Calculated properties

DFT (r2SCAN) predicts that hexagonal SrRh₆GeAs₃ (space group P6̄m2, #187) has an energy above the convex hull of 0.0 meV atom⁻¹, a cohesive energy per atom of 4.97 eV per atom, an electronic density of states at the Fermi level N(EF) of 0.44 per eV per atom, an unrenormalised electronic heat capacity coefficient of 11.4 mJ/(mol K²) and a density of 9.59 g/cm³.
DFT (r2SCAN) predicts that cubic Na₆O(SO₄)₂ (space group Fm3̄m, #225) has a phonon contribution to the entropy (T = 50 K) of 24 J/(mol K), a phonon contribution to the entropy (T = 100 K) of 97 J/(mol K), a phonon contribution to the entropy (T = 200 K) of 243 J/(mol K), a phonon contribution to the entropy (T = 298 K) of 357 J/(mol K), a phonon contribution to the entropy (T = 600 K) of 600 J/(mol K) and a phonon contribution to the entropy (T = 1000 K) of 801 J/(mol K).
DFT (r2SCAN) gives tetragonal Ti₄FeIr₃ (space group I4/mmm, #139) an energy above the convex hull of 22 meV atom⁻¹, a cohesive energy per atom of 6.39 eV per atom, an electronic density of states at the Fermi level N(EF) of 0.49 per eV per atom, an unrenormalised electronic heat capacity coefficient of 9.36 mJ/(mol K²), a density of 11.71 g/cm³ and a ΔEf with SOC of -0.789 eV per atom.
PBEsol+DMFT gives tetragonal TiAlN₂ (space group P4/mmm, #123) an electronic specific-heat coefficient γ of 3.096 mJ/(mol K²).
PBEsol+DMFT gives NbRu5CoAl5 (space group I-4m2) an electronic specific-heat coefficient γ of 17.20 mJ/(mol K²).
r2SCAN+rVV10 predicts that hexagonal Sr₂PdCuSb₂ (space group P6̄m2, #187) has an energy above the convex hull of 0.0 meV atom⁻¹, a cohesive energy per atom of 3.93 eV per atom, an electronic density of states at the Fermi level N(EF) of 0.24 per eV per atom, an unrenormalised electronic heat capacity coefficient of 3.36 mJ/(mol K²), a density of 6.17 g/cm³ and a ΔEf with SOC of -0.920 eV per atom.
PBEsol+DMFT gives cubic ordered Ni₃Si₀.₅Ge₀.₅ (space group Fm3̄m, #225) an electronic specific-heat coefficient γ of 7.280 mJ/(mol K²).
r2SCAN+rVV10 predicts that trigonal La₃P₂S (space group P3̄m1, #164) has an energy above the convex hull of 10 meV atom⁻¹, a cohesive energy per atom of 5.89 eV per atom, an electronic density of states at the Fermi level N(EF) of 0.28 per eV per atom, an unrenormalised electronic heat capacity coefficient of 4.02 mJ/(mol K²) and a density of 5.26 g/cm³.
r2SCAN, harmonic predicts that GeSi2N4 (space group Fd-3m) has a r2SCAN ratio of the top to the bottom of the first phonon gap (1 if gapless) of 1, a r2SCAN zero-point vibrational energy of 105.4 meV atom⁻¹ and a phonon entropy at 298 K calculated with r2SCAN of 63.0 J/(mol K).
DFT (r2SCAN) gives triclinic RuP₃O₉ (space group P1̄, #2) a molar heat capacity at constant volume at 50 K of 26 J/(mol K), a molar heat capacity at constant volume at 100 K of 73 J/(mol K), a molar heat capacity at constant volume at 200 K of 147 J/(mol K), a molar heat capacity at constant volume at 298 K of 198 J/(mol K), a molar heat capacity at constant volume at 600 K of 273 J/(mol K) and a molar heat capacity at constant volume at 1000 K of 303 J/(mol K).
r2SCAN+rVV10 gives a-Ta₀.₆₄La₀.₃₆O₂.₁₄ (remark: a learned potential made the glass) a phonon entropy Sph (T = 300 K) of 2.71 k_B per atom and a zero-point energy per atom of 65.6 meV atom⁻¹.
DFT (r2SCAN) gives monoclinic dicopper tin trisulfide (Cu2SnS3) an energy above the convex hull of 19 meV atom⁻¹, a cohesive energy per atom of 3.74 eV per atom, an electronic density of states at the Fermi level N(EF) of 0.006 per eV per atom, an unrenormalised electronic heat capacity coefficient of 0.078 mJ/(mol K²), a density of 4.74 g/cm³ and a ΔEf with SOC of -0.419 eV per atom. When it is measured, the density is 4.708 g/cm³ (monoclinic, X-ray density) and the formation enthalpy is -264 kJ/mol (from its formation enthalpy from sulphides).